Computed values

Q: What does r2SCAN give for FeCoSb6 (space group C2/m)?
A: The formation energy is 0.0 eV/atom.

Q: What does r2SCAN give for LiNbO3 (space group P21/c)?
A: The formation energy is -2.8 eV/atom.
Experiment gives LiNbO3 (R3c) a formation enthalpy of -2.774 eV/atom.

Task: estimate the PET-OMat-S (machine-learned potential) result for HfTaS3Te (space group P3m1) (remark: doubtful: it includes the strain energy of another functional's geometry).
Answer: formation energy -1.0 eV/atom

Task: estimate the optPBE-vdW result for InSb2Al2P5 (space group C2221) (remark: doubtful: it includes the strain energy of another functional's geometry).
Answer: formation energy -0.1 eV/atom

Task: estimate the r2SCAN result for LiZnPS4 (space group I-4).
Answer: formation energy -0.8 eV/atom

Task: estimate the r2SCAN+rVV10 result for HAs2PO6 (space group P21/c).
Answer: formation energy -1.6 eV/atom

Q: What does r2SCAN+rVV10 give for CeAg2I8 (space group C2/m)?
A: The formation energy is -0.6 eV/atom.

Q: What does r2SCAN give for Li7CuTe2O10 (space group P-1)?
A: The formation energy is -1.7 eV/atom.

Q: What does r2SCAN give for Ba3Al2Sn3 (space group Cmcm)?
A: The formation energy is -0.6 eV/atom.

Q: What does MACE-MPA-0 (machine-learned potential) give for BaLaAg2Sn2 (space group P-3m1)?
A: The formation energy is -0.6 eV/atom.

Task: estimate the rev-vdW-DF2 result for Sb2Te5 (space group Fdd2) (remark: doubtful: it includes the strain energy of another functional's geometry).
Answer: formation energy 0.1 eV/atom

Q: What does PET-OMat-S (machine-learned potential) give for Zr3Al2 (space group P42/mnm)?
A: The formation energy is -0.4 eV/atom.
In experiments on it, the formation enthalpy is -245 kJ/mol (tetragonal Al2Zr3 type (tP20), 298 K, solution calorimetry in liquid Al).

Q: What does r2SCAN give for Ti2Ta3Re3N12 (space group P-62m)?
A: The formation energy is -0.7 eV/atom.

Task: estimate the r2SCAN+rVV10 result for SrSe2 (space group I4/mcm).
Answer: formation energy -1.6 eV/atom

Q: What does HSE06 give for Y3Sb2Bi (space group P-3m1) (remark: doubtful: it includes the strain energy of another functional's geometry)?
A: The formation energy is -1.3 eV/atom.

Q: What does AM05 give for Hf3Pt (space group Cmcm) (remark: doubtful: it includes the strain energy of another functional's geometry)?
A: The formation energy is -0.5 eV/atom.

Task: estimate the r2SCAN result for Ca5Mg3 (space group I4/mcm).
Answer: formation energy 0.0 eV/atom

Q: What does r2SCAN give for KMn4Se8 (space group R-3m)?
A: The formation energy is -0.8 eV/atom.

Task: estimate the PET-OMATPES (a learned potential that was trained on r2SCAN), at its own relaxed structure and not DFT's result for monoclinic B2S3.
Answer: formation energy -0.5 eV/atom
Experiment gives B2S3 (P21/c) a formation enthalpy of -60.4 kcal/mol, or -0.524 eV/atom (298.15 K, crystalline).

Q: What does mBEEF give for MgSnB4 (space group P6/mmm)?
A: The formation energy is 0.2 eV/atom.

Q: What does r2SCAN give for Rb2PaTe3O12 (space group R-3m)?
A: The formation energy is -1.8 eV/atom.

Q: What does r2SCAN give for LaMn2Si2 (space group I4/mmm)?
A: The formation energy is -0.6 eV/atom.

Task: estimate the HSE06 result for ordered GaSb0.5As0.5 (space group P-6m2) (remark: doubtful: it includes the strain energy of another functional's geometry).
Answer: formation energy 0.0 eV/atom

Task: estimate the r2SCAN result for FrHgF4 (space group C2/c).
Answer: formation energy -1.9 eV/atom